orthorhombic NbPdSi (Pnma); r²SCAN; formation energy from the elements: -0.71 eV atom⁻¹
c-boron nitride, +3.6% uniaxial strain along [001]; PBEsol; mean atomic volume: 6.0 A^3/atom [experiment: unstrained BN (F-43m): volume = 5.91 Å³/atom (diffraction)]